Computed values

crystal & symmetry & case & experimental value & method & remark & result \\
\hline
Pd$_5$Cu$_2$Zn$_2$ & Cm & - & - & r2SCAN meta-GGA & - & average imaginary part of the interband relative permittivity (800–2500 nm) 43 \\
D03 Cu$_3$Al & - & +2% [001] uniaxial strain & - & DFT-LDA & - & lowest zone-center optical phonon frequency (negative if imaginary) 163.6 1/cm \\
RbZn$_2$(BO$_3$)Cl$_2$ & R32 & $\mathrm{H_{i}}$ defect, growth conditions giving the lowest defect formation energy & - & r2SCAN with HSE06 band edges & - & defect formation energy at mid-gap 1.30 eV \\
RbK2RuO4 & I-4 & - & - & HSE06 hybrid DFT & - & calculated direct band gap 2.35 eV \\
Sr$_3$ScHf$_2$O$_9$ & P$\bar{3}$m1 & - & - & HSE06 hybrid DFT & - & max. abs. magnetic moment per O atom (within atomic spheres) 0.15 μ_B \\
YAlGe & P-6m2 & - & - & r2SCAN meta-GGA & - & ⟨q$_{Bader}$⟩(Y) 1.54 e; ⟨q$_{Bader}$⟩(Al) 1.00 e; ⟨q$_{Bader}$⟩(Ge) -2.54 e \\
scheelite HfGeO$_4$ & - & - & - & r2SCAN meta-GGA & - & electronic dielectric constant 4.34; phonon contribution to the static permittivity 11.8; optical refractive index 2.08; optical anisotropy Δn 0.059; optical reflectivity at photon energies below E$_g$ 0.123; high-frequency polarizability α$_∞$ 7.79 Å³ per formula unit \\
BaNd$_2$ZnO$_5$ & I4/mcm & - & a = 6.763, c = 11.542 Å (300 K, neutron and synchrotron X-ray powder diffraction) & r2SCANh & - & cell parameter a 6.760 Å; cell parameter along the c axis 11.536 Å \\
Y2ZrGeTe6 & Pmn21 & - & - & r2SCAN+rVV10 & - & D$_{calc}$ 6.46 g/cm3; energy above the convex hull of competing phases 108 meV atom⁻¹; atomisation energy per atom 4.45 eV per atom; DOS at E$_F$ 0.04 per eV per atom \\
Au$_{2}$CuMg & P4/mmm, no. 123 & - & - & r2SCAN meta-GGA & metallic, and in good metals electrons carry most of the heat & K/μ 3.92; speed of sound (longitudinal) 3.59 km s⁻¹; transverse elastic wave velocity v$_t$ 1.56 km s⁻¹; average sound speed v$_{avg}$ 1.77 km s⁻¹; T$_{Debye}$ 210 K; minimum lattice thermal conductivity 0.59 W/m·K \\
Tl$_4$InBr$_7$ & C2/m & - & - & r2SCAN meta-GGA & - & r2SCAN gap without SOC 2.18 eV \\
Ti$_8$CO$_3$ & C2/m & - & - & r2SCAN meta-GGA & - & compression modulus 189 GPa \\